First-principles data

Br₈ITl₅ (space group I4̄, No. 82) / a fit to the RPA's screening (on r2SCAN's bands) / screening wave vector: 1.14 Å⁻¹
AsP₂Sc₆Te₃ (space group C2/m, No. 12) / r2SCAN / principal EFG component Vzz at the As site: -0.22 ×10²¹ V/m² / (Vxx − Vyy)/Vzz at the As site: 0.78 / modulus of the arsenic nuclear quadrupole coupling e²Qq/h: 1.65 MHz / highest pure quadrupole resonance frequency of arsenic: 0.905 MHz / principal EFG component Vzz at the P site: 0.08 ×10²¹ V/m² / (Vxx − Vyy)/Vzz at the P site: 0.03
AgBi₂O₆V (space group R3, No. 146) / r2SCAN / energy above the ground-state hull: 89 meV per atom / atomisation energy per atom: 4.45 eV/atom / ρ: 8.00 g/cm3 / SOC-corrected formation energy: -1.438 eV/atom
DyNiSb (space group F4̄3m, No. 216) / r2SCAN (remark: 4f levels left out) / energy above the ground-state hull: 0.0 meV per atom / ρ: 9.07 g/cm3 / SOC-corrected formation energy: -1.014 eV/atom
rutile O₂Os / r2SCAN / lattice parameter a: 4.466 Å / c: 3.193 Å; vs observed: a = 4.52, c = 3.2 Å (C4 (rutile) type)
Pd2PtAs (space group Cmcm) / r2SCAN / bare plasma frequency ωpl: 4.69 eV / Fermi velocity vF (rms): 5.93 ×10⁵ m/s / ρλ: 14.0 ×10⁻¹⁶ Ω m² / minimum plasma frequency: 3.96 eV / highest plasma frequency ωp in any direction: 5.61 eV / ρλ product along the best axis: 9.91 ×10⁻¹⁶ Ω m²
C₁₂H₁₅N₃O₄ (space group P1, No. 1) / r2SCAN+rVV10 / electron effective mass: 18.00 mₑ
F₃MgNa (space group Pnma, No. 62) / r2SCAN / heat of formation: -3.51 eV/atom; vs observed: formation enthalpy -1716 kJ/mol (298 K)
Au₂Pd₅Ti (space group I4/mmm, No. 139) / r2SCAN / calculated electronic band gap Eg with SOC included: 0.00 eV
Fe₃H₆O₁₄S₂Tl (space group R3̄m, No. 166) / r2SCAN+U / Tl 6s electron count per atom (filled states): 1.9 / occupied Tl 6s band centre relative to the VBM: -2.00 eV / Tl 6p electron count per atom (filled states): 0.5 / occupied Tl 6p band centre relative to the VBM: -3.94 eV / Fe 3d electron count per atom (filled states): 5.6 / occupied Fe 3d band centre relative to the VBM: -6.31 eV
MgPSe3 (space group R-3) / rev-vdW-DF2 / atomic volume: 23.8 Å³/atom; vs observed: volume 23.91 Å³/atom (diffraction)
La8Ir3Pt2 (space group P-1) / r2SCAN / mean atoms-in-molecules (AIM) basin volume for La: 27.3 Å3 / mean atoms-in-molecules (AIM) basin volume for Ir: 34.4 Å3 / mean atoms-in-molecules (AIM) basin volume for Pt: 38.7 Å3